Band gap: calculated and measured

LaFe2As2 (I4/mmm). Calculations give 0.00 eV with r²SCAN. Experiment gives 0 eV (ThCr2Si2 type, a metal, no gap).

tetradymite (Bi2Te2S). Calculations give 1.15 eV with B3LYP, 0.45 eV with HSE06+D3(BJ), 0.43 eV with TM, 0.26 eV with GGA-PBEsol, 0.18 eV with vdW-DF3-opt2, 0.23 eV with DFT-LDA, 0.73 eV with GW (G₀W₀@r²SCAN) and 0.25 eV with LDA (VWN). Experiment gives 0.22 eV (polycrystal, from the Seebeck coefficient against temperature).

IrSn4 (I41/acd). Calculations give 0.00 eV with GGA-PBE and 0.00 eV with r²SCAN. Experiment gives 0 eV (a metal, no gap).

NaCl-type LaTe. Calculations give 0.00 eV with GGA-PBE, 0.00 eV with GGA-PBEsol, 0.00 eV with HSE, 0.00 eV with vdW-DF-cx, 0.00 eV with r²SCAN+rVV10, 0.00 eV with TM, 0.00 eV with r²SCAN and 0.00 eV with DFT-LDA. Experiment gives 0 eV (NaCl type, a metal, no gap).

Cs2Cd3Te4 (Ibam). Calculations give 2.49 eV with HSE, 1.95 eV with r²SCAN+rVV10, corrected for spin-orbit coupling, 3.06 eV with PBE0, 1.57 eV with GGA-PBE, 1.57 eV with GGA-PBEsol, 2.18 eV with r²SCAN, 2.84 eV with DD-r²SCANH with spin-orbit coupling, on the r²SCAN+rVV10 structure and 1.66 eV with RPBE. Experiment gives 2.45 eV (direct).

rock-salt KI. Calculations give 3.87 eV with DFT-LDA, 5.65 eV with PBE0, 6.14 eV with GW (G₀W₀@PBEsol), 4.58 eV with r²SCAN, 5.03 eV with HSE, 5.99 eV with GW (G₀W₀@LDA), 6.57 eV with GW (G₀W₀@r²SCAN) and 3.86 eV with GGA-PBE. Experiment gives 6.2 eV (rocksalt) and 6.3 eV (rocksalt, 80 K, direct, Γ15(3/2)-Γ1 interband threshold, optical absorption).

PdS2 (Pbca). Calculations give 0.00 eV with r²SCAN, 0.00 eV with SCAN, 0.00 eV with r²SCAN+rVV10, 0.00 eV with GGA-PBEsol, 1.78 eV with HSE, 0.00 eV with GGA-PBE, 0.00 eV with PBE+D3(BJ) and 0.00 eV with optB86b-vdW. Measurements give 0.7 eV.

cubic Cs2AgSbBr6. Calculations give 0.70 eV with PBE+D3(BJ), 1.48 eV with HSE, 0.81 eV with GGA-PBE, 1.60 eV with HSE06@PBE, 1.65 eV with GLLB-SC, 0.55 eV with DFT-LDA, 1.04 eV with r²SCAN+rVV10 and 0.63 eV with GGA-PBEsol. Measurements give 1.64 eV (double perovskite, indirect).

ilmenite CoTiO3. Calculations give 2.47 eV with GW (G₀W₀@r²SCAN), 3.96 eV with G₀W₀@HSE06, on the r²SCAN+U structure, 4.83 eV with r²SCAN0, on the r²SCAN+U structure, 0.00 eV with GGA-PBEsol, 3.67 eV with HSE, 3.53 eV with HSEsol, 0.00 eV with GGA-PBE and 4.54 eV with PBE0. Experiment gives 2.36 eV (powder, UV-vis absorption), 2.25 eV and 2.28 eV.

Y5Ir4Si10 (P4/mbm). Calculations give 0.00 eV with r²SCAN. Measurements give 0 eV (a metal, no gap).

Cd3As2 (I41/acd). Calculations give 0.00 eV with revTPSS, 0.00 eV with GGA-PBE, 0.00 eV with PBE+D3, 0.00 eV with r²SCAN, 0.53 eV with PBE0, 0.00 eV with DFT-LDA, 0.00 eV with revPBE+D3 and 0.00 eV with GGA-PBEsol. Experiment gives 0.2 eV (optical gap, 5 K, infrared reflectivity) and 0.08 eV (optical gap, 5 K, infrared reflectivity).

Ba3Si6O12N2 (P-3). Calculations give 8.24 eV with GLLB-SC, 4.65 eV with GGA-PBEsol, 5.33 eV with r²SCAN, 7.46 eV with r²SCAN0, 4.82 eV with GGA-PBE, 6.35 eV with HSE, 7.57 eV with GW (G₀W₀@r²SCAN) and 6.35 eV with HSE06@PBE. Experiment gives 5.25 eV (optical gap, powder, Tauc plot with exponent 1/2, diffuse reflectance).

CaMnBi2 (P4/nmm). Calculations give 0.00 eV with LDA (VWN), 0.00 eV with HSE, 0.00 eV with r²SCAN and 0.00 eV with r²SCAN+rVV10. Experiment gives 0 eV (a metal, no gap).

elpasolite Cs2LiYBr6. Calculations give 6.69 eV with DD-r²SCANH with spin-orbit coupling, 3.83 eV with DFT-LDA, 4.59 eV with r²SCAN, 6.85 eV with GW (G₀W₀@r²SCAN), 6.09 eV with PBE0, 3.99 eV with GGA-PBEsol, 4.53 eV with r²SCAN+rVV10 and 5.28 eV with HSE. Measurements give 5.7 eV.

K2EuSiSe5 (P21/c). Calculations give 6.91 eV with LC-ωPBE, on the r²SCAN+rVV10 structure, 1.94 eV with HSE, 0.22 eV with GGA-PBE, 2.20 eV with HSE06+D3, 0.44 eV with r²SCAN, 2.02 eV with HLE17, on the r²SCAN+rVV10 structure, 0.25 eV with GGA-PBEsol and 0.26 eV with DFT-LDA. Measurements give 2.0 eV (monoclinic).

stishovite (SiO2). Calculations give 6.48 eV with r²SCAN, 7.65 eV with HSE, 8.18 eV with GW (G₀W₀@PBEsol), 8.93 eV with GW (G₀W₀@HSE06), 5.54 eV with DFT-LDA, 5.32 eV with GGA-PBEsol, 9.14 eV with GW (G₀W₀@r²SCAN) and 8.04 eV with GW (G₀W₀@LDA). In the lab it is 8.75 eV (optical gap, single crystal, 290 K, optical absorption threshold).